DFT results

Crystal & Symmetry & Case & Method & Remark & Result & expt. \\
\hline
trigonal Er$_{2}$O$_{2}$Se(01$\bar{1}$1)/cubic RbI(100) heterostructure & - & - & r²SCAN+rVV10 with HSE06 band edges & 4f levels left out & valence band offset ΔE$_{v}$ (positive if lower in RbI) 0.993 eV; conduction band offset ΔE$_{c}$ (positive if lower in RbI) -0.639 eV & - \\
MgAl2O4 spinel & Fd-3m & +0.8% uniaxial strain along [110] & DFT (PBEsol) & - & mean atomic volume 9.5 Å3/atom & unstrained MgAl2O4 (Fd-3m): volume 9.87 Å³/atom (diffraction) \\
As2O3 & I213 & - & r2SCAN meta-GGA & - & E$_{form}$ -1.16 eV per atom & As4O6 (monoclinic, P21/c): formation enthalpy -313 kcal/mol (298 K) \\
CuC2N3 & Cmcm & (110) surface, ending in N over 2 C, from the bulk band edges & HSE06 hybrid DFT & - & surface electron affinity 3.16 eV & - \\